We ran r2SCAN+rVV10 on Y$_2$ICl$_5$ (Amm2) and found that its E$_{form}$ is -2.41 eV per atom.
When HfTaC$_2$ (P4/nmm) is calculated with r²SCAN, the bulk modulus B$_0$ is 290 GPa.
When MgCu$_4$Sn (F$\bar{4}$3m) is calculated with r²SCAN, the E$_{form}$ is -0.12 eV per atom.
When LaPtAu (P6$_3$/mmc) is calculated with r²SCAN, the E$_{form}$ is -0.97 eV per atom.
We ran GGA-PBEsol on Al$_2$PSb (R$\bar{3}$m) and found that its phonon-limited in-plane resistivity ρ$_{ab}$ at 300 K is 17.89 micro-ohm cm, its ρ$_{ph}$(300 K) along c is 20.01 micro-ohm cm, its EPC constant λ is 0.780 and its electronic MFP λ$_e$ (T = 300 K) is 6.910 nm.
When Be$_7$GeN$_6$ (R$\bar{3}$m) is calculated with r2SCAN, of the electrons alone, at long wavelengths, the refractive index n is 2.136 and the Δn is 0.146.
As measured, YbC2 (I4/mmm) has a density of 8.097 g/cm³ (X-ray). When tetragonal YbC$_2$ is calculated with r²SCAN, the crystallographic density D$_x$ is 7.81 g/cc, the atomization energy per atom is 6.04 eV per atom and the density of states at the Fermi energy is 1.06 per eV per atom.
When C14 MgIr$_2$ is calculated with PBEsol with the coupling to phonons, the linear specific heat coefficient is 8.63 mJ/(mol K²).
When NbNi6Al (Pmm2) is calculated with r²SCAN, the net spin moment is 0.00 μ_B/atom.
When orthorhombic CuGeO$_3$ (Pmma) (double counting: following, kelvin: 600) is calculated with PBEsol+DMFT at 600 K, the magnetic-ion character at the poorer band edge in DMFT, set to 0 if gapless or if a wide band determines the gap is 0.0 %.
We ran PET-OMAD-S (machine-learned potential) on La$_3$YS$_4$ (Pm$\bar{3}$m) and found that its transverse sound velocity v$_t$ of the polycrystalline aggregate is 2.305 km s⁻¹ and its Debye temperature Θ$_D$ from the average sound velocity is 268.7 K.
When CHPO (P3m1) is calculated with HSE, the theoretical E$_g$ (direct) is 4.77 eV.
When Rb$_5$I$_4$Br (Amm2) is calculated with r²SCAN, the net spin moment is 0.00 μ_B/atom.
When BPO$_4$ (Pc) is calculated with DD-r2SCANH, the difference between the lowest direct and fundamental band gaps (E$_{dir}$ − E$_g$) in DD-r2SCANH is 0.21 eV.
When LiCoPdF$_6$ (R3) is calculated with r2SCAN+U, the crystallographic density D$_x$ is 4.37 g/cc and the decomposition energy ΔE$_d$ (compound minus competing phases) is 53 meV/atom.
When GdCo$_3$Al$_2$ (P6/mmm) is calculated with r²SCAN, the bulk modulus B$_0$ is 125 GPa.
We ran GGA-PBEsol on MgAg$_2$Sb (Cmcm) and found that its transport spin polarisation P$_t$ (negative for minority spin) is 0.0 %.
When Fe substituting for Ni (site 1 of 2) in CoNi$_3$Si$_8$ (Cmmm) (on 1 of 6 sublattice sites) is calculated with r²SCAN, the density of states N(E) averaged over approximately E$_F$ ± 0.4 eV is 0.179 states/eV per atom.
When half-Heusler HfNiSi is calculated with GGA-PBEsol (remark: doubtful), the mean electronic dielectric constant ε$_∞$ is 19.63, the average lattice thermal conductivity at 300 K is 32.02 W/(m K), the direction-averaged lattice contribution to the thermal conductivity at 300 K with every element isotopically pure is 32.53 W/(m K) and the zero-frequency electronic refractive index (directional average) is 4.431.
We ran GGA-PBE on Li3CuO2(O2) (Cmcm) and found that its max. atomic moment is 0.10 μB, its J$_s$ is 0.06 T, its magnitude of the spin polarization at the Fermi level is 41 % and its ferromagnetic stabilization energy relative to the lowest competing magnetic order is 7 meV per magnetic atom.
When HfNbC (R3m) is calculated with AM05, the density of states N(E) averaged over approximately E$_F$ ± 0.2 eV is 0.652 states/eV per atom and the average v$_F$ is 3.871 10⁵ m/s.
We ran GFN1-xTB (tight binding) on GeC (R$\bar{3}$m) and found that its theoretical energy gap is 1.33 eV.
As measured, unstrained ZnS (sphalerite, F-43m) has a bulk modulus of 76.5 GPa (isothermal). When zincblende ZnS (uniaxially strained by -1.5% along [111]) is calculated with GGA-PBEsol, the bulk modulus B$_0$ is 82 GPa.
We ran r²SCAN on BaSiS3 (P-1) and found that its net spin moment is 0.00 μ_B/atom.
When Pt$_2$Al$_3$ (P$\bar{3}$m1) (pressurized to 10 GPa) is calculated with GGA-PBEsol, the density of states N(E) averaged over approximately E$_F$ ± 0.2 eV is 0.170 states/eV per atom, the free-carrier plasma energy averaged over all directions is 5.581 eV, the unscreened plasma energy in the basal plane is 6.088 eV, the Drude plasma energy ħω_p along the c axis is 4.394 eV, the ρ × λ (directional average) is 16.50 10⁻¹⁶ Ω m² and the in-plane ρλ product is 13.85 10⁻¹⁶ Ω m².
As measured, SrTe (Fm-3m) has a bulk modulus of 40 GPa (powder, high-pressure X-ray diffraction). We ran GGA-PBEsol on rocksalt SrTe (Fm$\bar{3}$m) and found that its bulk modulus B$_0$ is 36 GPa.
When Cs$_3$ScF$_6$ (Fm$\bar{3}$m) is calculated with GGA-PBE, the E$_{form}$ is -3.27 eV per atom.
We ran r2SCAN+rVV10 on Mn$_3$CoSi (P2$_1$3) and found that its E$_{form}$ is -0.30 eV per atom.
When Mg$_3$P$_2$ (P$\bar{3}$m1) is calculated with SCAN, the electron band mass is 0.34 mₑ.
When the (001) face of Rh$_6$AsP$_2$ (I4/mmm) is calculated with RPBE, the RPBE ΔE$_{ads}$(*N) is 0.14 eV, the RPBE ΔE$_{ads}$(*O) is 1.14 eV and the RPBE adsorption energy difference E$_{ads}$(N) − E$_{ads}$(O) is -1.00 eV.
When CaCdSi$_2$O$_4$(OH)$_4$ (P1) is calculated with r²SCAN, the crystallographic density D$_x$ is 3.66 g/cc, the decomposition energy ΔE$_d$ (compound minus competing phases) is 27 meV/atom and the atomization energy per atom is 4.91 eV per atom.
We ran r²SCAN on ScPd6Bi (Fm-3m) and found that its net spin moment is 0.00 μ_B/atom.